DFT results

Q: What does r2SCAN give for O_i in orthorhombic Sc5WRu6 [Cmmm, no. 65]?
A: The binding energy of a single interstitial O atom is 3.45 eV, the V(host + one O atom) − V(host) is 7.6 Å³ and the Δμ_tot of the cell upon incorporation of a single O atom is 0.00 Bohr magnetons.

Q: What does r2SCAN give for tetragonal ordered CuGa0.5Al0.5Se2 [I-42m, no. 121] (temp. 300 K)?
A: The κ_lat (a axis) is 7.5 W/mK, the lattice thermal conductivity κ_l in the b direction is 7.5 W/mK and the lattice thermal conductivity along the c axis is 5.9 W/mK.

Task: estimate the r2SCAN+U+rVV10 result for trigonal Cs2RbNiBr6 [P-3m1, no. 164].
Answer: Rb quadrupolar coupling constant C_Q (absolute value) 21.0 MHz, highest zero-field quadrupole resonance frequency of the Rb nuclei 10.5 MHz, main component V_zz of the EFG tensor at Ni 0.14 ×10²¹ V/m², electric field gradient asymmetry η at the nickel nucleus 0.00, Ni quadrupolar coupling constant C_Q (absolute value) 0.535 MHz and highest zero-field quadrupole resonance frequency of the Ni nuclei 0.267 MHz

Task: estimate the r2SCAN+U result for Vac_O^0 in monoclinic Hg4Ti6Ta4O25 [C2, no. 5].
Answer: net moment change per monovacancy (ΔM_vac) 0.00 Bohr magnetons

Task: estimate the r2SCAN with HSE06 band edges result for Ni on Hg's site in HgBeSe2 [Pna21] (in the growth that favours it most) (remark: further charges may be stable).
Answer: formation energy in the +2 charge state with the Fermi level at the valence band maximum 1.19 eV, formation energy in the +1 charge state with the Fermi level at the valence band maximum 0.53 eV, formation energy in the 0 charge state with the Fermi level at the valence band maximum 0.61 eV, formation energy in the -1 charge state with the Fermi level at the valence band maximum 2.12 eV and formation energy in the -2 charge state with the Fermi level at the valence band maximum 4.57 eV

Task: estimate the vdW-DF-cx result for orthorhombic IrSe2 (iridium(IV) selenide) [Pnma, no. 62].
Answer: atomic volume 19.6 A^3/atom
Experiment gives it a volume of 19.35 Å³/atom (diffraction).

Task: estimate the HSE06 with spin–orbit coupling result for conduction-band electrons in orthorhombic SbO(AsO4) [P212121, no. 19].
Answer: peak relaxation-time-normalized power factor at 600 K 7.3 ×10¹⁰ W/(m K² s) and peak relaxation-time-normalized power factor at 900 K 13 ×10¹⁰ W/(m K² s)

Q: What does HISS give for tetragonal PtLiZn [I4mm, no. 107] (cell parameters taken from PtAuZn)?
A: The theoretical band gap is 0.00 eV.

Q: What does r2SCAN+rVV10 give for the (0001) surface of Tl6Se2S [P31m]?
A: The γ_surf is 0.21 J/m^2.

Task: estimate the MACE-MPA-0 (machine-learned potential) result for ZrTiSe4 [P2/m] (remark: doubtful: it includes the strain energy of another functional's geometry).
Answer: formation enthalpy -1.20 eV per atom

Q: What does r2SCAN give for monoclinic Sr3EuZr4O12 [Pm, no. 6]?
A: The magnetic moment per atom is 0.35 μ_B/atom.

Task: estimate the PBEsol result for cubic MgTi3C [Pm-3m, no. 221] (cell parameters taken from MgZr3C).
Answer: R at 589 nm 59.80 %, refractive index at 589 nm 2.787, imaginary part of the refractive index at 589 nm 3.660, refractive index at 193 nm 1.175 and imaginary part of the refractive index at 193 nm 1.360